1. S2Sn (space group No. 227): hybrid DFT (HSE06) calculated lowest direct band-gap energy E_dir 2.192 eV [experimental value: S2Sn (CdI2 type, P-3m1): smallest direct gap 2.88 eV (single crystal, forbidden direct transitions, optical absorption)]
2. I6Li2Ti (space group No. 148), using the Li2HfI6 cell parameters: HSE06+D3 calculated lowest direct band-gap energy E_dir 1.916 eV
3. Cd4STe4Zn (space group No. 160), (11-20)-plane biaxial strain: -0.5%: DFT-LDA calculated lowest direct band-gap energy E_dir 0.251 eV
4. AlHgISe (space group No. 156), using the HgAlTeI cell parameters: BEEF-vdW calculated lowest direct band-gap energy E_dir 0.593 eV
5. LaNbO4 (space group No. 88): GW (G0W0@HSE06) calculated lowest direct band-gap energy E_dir 6.527 eV [experimental value: LaNbO4 (C2/c): optical gap 4.35 eV (from a fit that allows for excitons, at an unstated temperature, by diffuse reflectance, on a powder)]
6. scheelite-type O4VY: hybrid DFT (HSE06) calculated lowest direct band-gap energy E_dir 4.344 eV [experimental value: O4VY (I41/amd): band gap 3.5 eV]
7. Ca2KRbSb2 (space group No. 99): hybrid DFT (HSE06) calculated lowest direct band-gap energy E_dir 2.280 eV
8. Al3P2Sb (space group No. 156), -0.8% axial strain in the [11-20] direction: r2SCAN0 calculated lowest direct band-gap energy E_dir 2.379 eV